crystal  symmetry  system  observed  functional  remark  result
PtRh2Te6  P-31m, trigonal  -  -  r2SCAN+rVV10  -  cell volume per atom 24.3 Å³ per atom
Na3CrF6 (sodium hexafluorochromate(III))  P2_1/c, monoclinic  -  -  r2SCAN+U  -  mean force-constant self-term for Na 59 N/m; mean force-constant self-term for Cr 484 N/m; mean force-constant self-term for F 119 N/m
Zr2Al2Si2C5  R-3m, rhombohedral  -  -  HISS  -  bulk modulus 215 GPa
PbCeAg2Br8  P-1, triclinic  -  -  HSE06  -  calculated VBM–CBM gap 1.39 eV
Ru7B3  P6_3mc, hexagonal  O(i) center  -  r2SCAN  -  binding energy for single-O insertion -0.73 eV; V(host + one O atom) − V(host) 11.0 Å^3; change in total magnetization of the cell upon insertion of one O atom 0.00 μB
AlB2-type TaB2  P6/mmm  -  -  isotropic Eliashberg theory in PBEsol  -  superconducting transition temperature from isotropic Eliashberg theory 11.2 K
Cs2MnSnTe4  Fddd  (010) surface, ending in 2 Te over Cs2MnSn, from the bulk band edges  -  r2SCAN+rVV10  -  VBM depth below vacuum 5.09 eV
Na4CdU3N8  R-3m, rhombohedral  U(Cd) center  -  r2SCAN with HSE06 band edges  Its formation energy is below zero at every Fermi level, so either the crystal takes up this defect in bulk, or a competing phase that would limit it isn't listed  number of unpaired electrons in the +4 charge state 0.00; number of unpaired electrons in the +3 charge state 1; number of unpaired electrons in the +2 charge state 0.00; number of unpaired electrons in the +1 charge state 3; number of unpaired electrons in the 0 charge state 2
ZrMnGe (210)  Pnma, orthorhombic  -  -  r2SCAN  -  work function Φ 4.31 eV
Cs3NbTe4 (210)  Pnma, orthorhombic  -  -  r2SCAN+rVV10  -  surface formation energy 0.25 J/m^2
corderoite (Hg3S2Cl2)  -  (100) face, terminated by 2 Cl, with 2 Hg beneath and, on the other side, Hg-terminated, with 2 S beneath  -  r2SCAN+rVV10  -  average surface energy of the two slab faces 0.40 J/m^2; filled surface-state level above E_v 0.82 eV; tensile surface stress averaged over both faces and all in-plane directions 0.0 N/m
PdCu4Si  C2/m  -  -  r2SCAN  -  C11 253 GPa; C12 113 GPa; C13 136 GPa; C22 227 GPa; C23 151 GPa; C33 243 GPa
Ca3SiN3F  C2/c, monoclinic  p-type carriers  -  r2SCAN with spin–orbit coupling  -  Seebeck coefficient at 600 K and a carrier concentration of 1e+18 cm⁻³ 775 μV/K; Seebeck coefficient at 600 K and a carrier concentration of 1e+19 cm⁻³ 577 μV/K; Seebeck coefficient at 600 K and a carrier concentration of 1e+20 cm⁻³ 379 μV/K; Seebeck coefficient at 600 K and a carrier concentration of 1e+21 cm⁻³ 188 μV/K
a-In-Mg-Ga-W-O (cation ratio In:Mg:Ga:W = 61:24:8:7)  -  -  -  r2SCAN with HSE06's shift  a learned potential made the glass  calculated E_g (Tauc) 3.011 eV; n (λ = 633 nm) 2.047
Cs2AgAuBr2Cl4  I4/mmm  -  -  r2SCAN+rVV10  -  calculated lowest direct bandgap 0.57 eV; calculated fundamental gap including spin–orbit effects 0.49 eV
Li4Fe3V3Sb2O16  P1  -  -  r2SCAN+U  -  Li–O nearest-neighbor distance 1.80 Å; V–O nearest-neighbor distance 1.93 Å; Fe–O nearest-neighbor distance 1.94 Å; Sb–O nearest-neighbor distance 1.98 Å
corundum-type vanadium sesquioxide  R-3c, rhombohedral  -  volume 9.91 Å³/atom (diffraction)  PBEsol  doubtful  cell volume per atom 9.4 Å³ per atom
Cs2CaThTe4  P2/m  -  -  r2SCAN+rVV10  -  energy above the convex hull 0.0 meV per atom; cohesive energy 4.11 eV per atom; volumetric mass density 5.30 g/cc; heat of formation with spin-orbit effects included -1.586 eV per atom
MgFeSn4  I4/mcm  -  -  r2SCAN  -  average Bader volume of Mg 6.5 Å^3; average Bader volume of Fe 16.3 Å^3; average Bader volume of Sn 27.5 Å^3
Cu6Sn5 (001) (C2/c) with an In (001) (I4/mmm) overlayer, coincidence cell 4  -  -  -  r2SCAN+rVV10  -  work of interfacial separation 1.51 J/m^2; shortest interatomic distance across the interface 2.59 Å; contact potential difference (CPD) -0.429 eV
TlPu2O2  I4/mmm, tetragonal  -  -  HSE06  -  calculated VBM–CBM gap 0.00 eV
Hg5S4O14  C2, monoclinic  -  -  HSE06  -  calculated lowest direct bandgap 2.47 eV; calculated fundamental gap including spin–orbit effects 2.49 eV
CsKSnF4  I4mm, tetragonal  -  -  r2SCAN+rVV10  -  magnitude of e²qQ/h at the K site 3.92 MHz; highest-frequency K NQR line 1.96 MHz; tin electric field gradient (V_zz) -23.2 ×10²¹ V/m²; asymmetry parameter η of the Sn EFG tensor 0.00
Ca2ScHfSb4  P2/m  -  -  r2SCAN+rVV10  -  density of states at the Fermi energy including spin-orbit interaction 0.26 per eV per atom
CsRbV2Cl8  R-3  -  -  r2SCAN+U+rVV10  -  magnetic moment at the V site 1.66 μB
SrCuSb  P63/mmc  electrons  -  r2SCAN with spin–orbit coupling  The undoped crystal's own electrons and holes change the coefficient by 10 μV/K or more up to 10²⁰ per cm³ at 300 K, up to 10²⁰ at 600 K and up to 10²¹ at 900 K, and the second set's often at heavier doping and lower temperature too. Those values, of which some even have their sign reversed, hang on the overlap, and on giving electrons and holes the same relaxation time. r2SCAN can close a real gap. HSE06 gives these bands a gap of 0.23 eV  Seebeck coefficient at 300 K and a carrier concentration of 1e+19 cm⁻³ -32 μV/K; Seebeck coefficient at 300 K and a carrier concentration of 1e+20 cm⁻³ -148 μV/K; Seebeck coefficient at 300 K and a carrier concentration of 1e+21 cm⁻³ -88 μV/K
PbB2O3F2  P31m, trigonal  600 K  -  r2SCAN  -  median speed of heat-carrying phonons along the highest-κ direction 2.2 km/s; κ-weighted median phonon lifetime for transport along the most conductive direction 1.4 ps
BaSrW2O8  I-4m2, tetragonal  -  -  r2SCAN  -  square of the largest thickness-shear coupling factor k 0.4 %; highest transverse thin-film piezoelectric coefficient e_31,f 0.10 C/m²; maximum thin-film energy harvesting figure of merit 0.16 GPa
Co2N (dicobalt nitride)  Pn-3m, cubic  -  -  r2SCAN  -  net magnetic moment μ 0.00 Bohr magnetons per atom
ReRuRhGe  F-43m, cubic  -  -  WC  -  electronic density of states near the Fermi level (within about 0.2 eV) 1.832 states/eV per atom; average v_F 1.813 10⁵ m/s
ZnInF5  C2/c, monoclinic  -  -  r2SCAN  -  vibrational free energy at 50 K 47 meV per atom; vibrational free energy at 100 K 44 meV per atom; vibrational free energy at 200 K 30 meV per atom; vibrational free energy at 298 K 6 meV per atom; vibrational free energy at 600 K -105 meV per atom; vibrational free energy at 1000 K -311 meV per atom
C11H14Ag2I3NS2  P-1, triclinic  -  -  r2SCAN+rVV10  -  average electron effective mass 9.30 m0